C10H12O4N2 [P-1]; r2SCAN+rVV10; average volume of carbon atoms by Bader partitioning: 8.5 Å^3; average volume of hydrogen atoms by Bader partitioning: 5.0 Å^3; average volume of oxygen atoms by Bader partitioning: 15.0 Å^3; average volume of nitrogen atoms by Bader partitioning: 16.0 Å^3
GaPb4Sb3O13 [R3m]; r2SCAN shifted to the HSE06 gap; long-wavelength refractive index: 2.22; high-frequency dielectric constant ε∞: 4.91; refractive index at a wavelength of 589 nm: 2.31; double refraction at long wavelengths: 0.024; birefringence (λ = 589 nm): 0.022; optical absorption edge at 1 μm⁻¹ (direct transitions only): 2.90 eV
alpha-Dy2S3; BLYP; cell parameter a: 7.679 angstrom; lattice parameter b: 3.920 angstrom; c: 15.316 angstrom [expt.: a = 7.284, b = 3.881, c = 15.143 Å (diffraction, on the paper's own axes)]
film of monoclinic Y2SiO5(10-1) on monoclinic TaON(11-1); r2SCAN+rVV10; work of separation (WoS): 1.76 J m-2; minimum interfacial distance: 2.07 angstrom; interface dipole potential: -2.07 eV
perovskite SnCaO3; r2SCAN meta-GGA; bandgap pressure coefficient αP: 59.2 meV/GPa; theoretical ∂Eg/∂(ln V): -9.84 eV; theoretical rate of change of the minimum vertical gap with the natural logarithm of volume: -10.3 eV; inverse volume compressibility: 166 GPa [expt.: bulk modulus 163 GPa]
GaIr2BaB [I4mm]; r2SCAN meta-GGA; D(EF): 0.13 per eV per atom
HfNbV2C4 [P2/m], on the lattice of HfNbTi2C4; optB88-vdW; N(E) within ~0.2 eV of EF: 0.505 states/eV per atom
PuSrCsCl6 [P-31c]; r2SCAN+U; Cs 5p orbital occupancy per atom: 6.0; centroid of the occupied Cs 5p PDOS (E_VBM = 0): -7.42 eV; Pu 6d orbital occupancy per atom: 1.8; Pu 5f orbital occupancy per atom: 5.2; centroid of the occupied Pu 5f PDOS (E_VBM = 0): -0.55 eV; Cl 3p orbital occupancy per atom: 5.6
In2GaAlSbAs3 [P1]; r2SCAN meta-GGA; conduction-band effective mass: 0.05 mₑ
HfZrSn2S8 [C2/m]; r2SCAN meta-GGA; shortest Sn nearest-neighbour distance: 2.558 angstrom; distance from Sn to its farthest first-shell neighbor: 2.621 angstrom
MgxSn1−xO (x = 0.754) [Fm-3m], random substitutional alloy; r2SCAN meta-GGA (remark: The cell didn't keep the structure that is given, since its atoms moved up to 1.7 Å from their sites and it was strained by 6%, so its values are those of a distorted form); E_mix: 98.3 meV per atom; mixing enthalpy interaction parameter: 1.060 eV per shared site; ρ_calc: 4.32 g/cm^3; departure of the cell volume from Vegard's law (positive if larger): 13.9 %
SnZnBaS4 [Fdd2], antimony substituting for tin (Sb_Sn), 16b lattice site, (x, y, z) = (0.11, 0.38, 0.75), growth limit where this defect forms most easily; r2SCAN+rVV10 with HSE06 band edges; defect formation energy at mid-gap: 0.84 eV
Ta2Zr3HfN6 [C2]; r2SCAN meta-GGA; mean Hf–neighbor distance (6 nearest neighbors): 2.220 angstrom; mean Zr–neighbor distance (6 nearest neighbors): 2.276 angstrom
GaPt2Ca5 [I4/mcm]; r2SCAN meta-GGA; smallest platinum–platinum separation d_min: 2.75 angstrom; distance between the nearest calcium and platinum atoms: 2.96 angstrom; distance between the nearest calcium and gallium atoms: 3.28 angstrom
film of trigonal SiO2(10-10) on rhombohedral AgScO2(0001); r2SCAN+rVV10; minimum interfacial distance: 1.99 angstrom
CaCoRuSiGe [P4mm]; r2SCAN meta-GGA; V/N: 16 Å3/atom
Zn3HgTe4 [I-42m], temperature: 300; Boltzmann equation in r2SCAN+rVV10; average κ_lat (r2SCAN+vdW, 300 K): 2.82 W m-1 K-1; r2SCAN BTE phonon thermal conductivity κph in the direction of poorest heat conduction at 300 K: 2.56 W m-1 K-1; ratio of maximum to minimum directional lattice thermal conductivity at 300 K from the Boltzmann transport equation with the r2SCAN functional: 1.15; mean ratio of phonon line width to phonon frequency at 300 K (DFT-BTE, r2SCAN): 1.76 %; proportion of κL due to wave-like phonon tunnelling at 300 K (Boltzmann equation, r2SCAN): 2.99 %
LiMoO6P [Pbcn]; r2SCAN meta-GGA; energy above hull (E_hull): 0.0 meV per atom; crystal binding energy relative to isolated atoms: 5.37 eV/atom; ρ_calc: 3.18 g/cm^3
ZnCd5Se4Te2 [P3m1]; DFT (PBEsol); incompressibility: 48 GPa
Ga4Ag2Ba3 [C2/m]; r2SCAN meta-GGA; intraband plasma frequency: 2.59 eV; rms band velocity at the Fermi level: 3.89 ×10⁵ m/s; ρ·λ: 31.9 ×10⁻¹⁶ Ω m²; ħω_p,min: 1.13 eV; maximum plasma frequency: 3.56 eV; resistivity scaling figure of merit ρλ for the best axis: 17.9 ×10⁻¹⁶ Ω m²
4H-SiC/a-Lu0.7Zr0.3O1.65 interface; r2SCAN with hybrid band edges (remark: a learned potential made the glass); hole tunneling barrier: 2.195 eV
LiSbO2 [C2/c]; PBEsol+D3(BJ) (remark: doubtful: it includes the strain energy of another functional's geometry); enthalpy of formation: -1.7 eV/atom
Nb7Sr6O21 [R-3]; r2SCAN+rVV10; enthalpy of formation: -3.2 eV/atom
LaIr3 [R-3m]; HSE06 hybrid DFT; theoretical VBM–CBM gap: 0.0 eV [expt.: band gap 0 eV (a metal, no gap)]